KCuSe (Cmcm, #63); r2SCAN; V/N: 27.7 A^3/atom [measured: KCuSe (P63/mmc): volume = 24.06 Å³/atom (diffraction)]
LiTaO2 (P3m1), P3m1 order with 38% unlike pairs; r2SCAN; V/N: 10.0 A^3/atom
ZrCoNiSi2 (I-4m2), +2% uniaxial strain along [001]; HSE06; V/N: 13.8 A^3/atom
Mg2Rh6N (Fm-3m, #225); r2SCAN; V/N: 13.5 A^3/atom
BiAl2Sn3P2S12Br (P1, #1); r2SCAN+rVV10; V/N: 26.8 A^3/atom
CsRb5ZnFeO5 (Cm); r2SCAN+U; V/N: 22.7 A^3/atom
Ir2WO6 (P42/mnm, #136); r2SCAN+U; V/N: 11.0 A^3/atom
Mg2MnRh9 (P4/mmm, #123); r2SCAN; V/N: 14.1 A^3/atom
Ca4Bi6O13 (Amm2), at 15 GPa; r2SCAN; V/N: 14.0 A^3/atom
ordered Rb2Mg0.5Cd0.5Sn (C2/m, #12); r2SCAN; V/N: 42.5 A^3/atom
NaLi2As (Fm-3m, #225); mBEEF; V/N: 15.9 A^3/atom
Pt5GeSb (P4/mmm); r2SCAN; V/N: 16.9 A^3/atom
Ir2WTe6 (P-31m, #162); r2SCAN+rVV10; V/N: 25.7 A^3/atom
MoB4 (Immm, #71); HSE06; V/N: 8.4 A^3/atom
CuZnP2O7 (P21/c, #14); r2SCAN; V/N: 10.8 A^3/atom
K2AcIrO6 (C2/m, #12); r2SCAN; V/N: 16.1 A^3/atom
ZrTaFe2 (P4/mmm, #123); r2SCAN; V/N: 15.2 A^3/atom
TaCoAl5 (P4/mmm, #123); HISS; V/N: 14.9 A^3/atom
NiAgCu2 (R3m, #160); MACE-MPA-0 (machine-learned potential); V/N: 13.4 A^3/atom
La4O4Te3 (Amm2, #38); r2SCAN; V/N: 23.5 A^3/atom
La5Si2Sb2 (Cmce, #64); r2SCAN+rVV10; V/N: 30.2 A^3/atom
FeV3O8 (Amm2, #38); r2SCAN+U; V/N: 10.2 A^3/atom
Ga2TeSe2 (I41md); r2SCAN+rVV10; V/N: 28.3 A^3/atom [measured: volume = 28.26 Å³/atom (diffraction)]
ordered Hf0.25Ti0.75Se2 (P1, #1); SevenNet-0+D3(BJ) (machine-learned potential) (remark: doubtful: it relaxed to a cell whose proportions differ from the given one's by over 8%); V/N: 20.3 A^3/atom
SrMg3GeN4 (Cm); r2SCAN; V/N: 13.1 A^3/atom
Mg2Pd3Sb (P-3m1, #164), (0001)-plane biaxial strain: +1.2%; HSEsol; V/N: 16.4 A^3/atom
AgAu5In4Sb4 (P-1), at 3 GPa; r2SCAN; V/N: 23.2 A^3/atom
Ag2PO4 (P-1); r2SCAN; V/N: 13.5 A^3/atom
HfPd3 (Pm-3m, #221); HSE06; V/N: 15.8 A^3/atom [measured: HfPd3 (P63/mmc): volume = 15.57 Å³/atom (diffraction)]
LaTiBi (P4/nmm); r2SCAN; V/N: 27.8 A^3/atom
GaBSi4As2 (I-4, #82); PET-MAD-S 1.6 (machine-learned potential); V/N: 18.7 A^3/atom
Cs2RhVS4 (Fddd, #70); r2SCAN+rVV10; V/N: 29.1 A^3/atom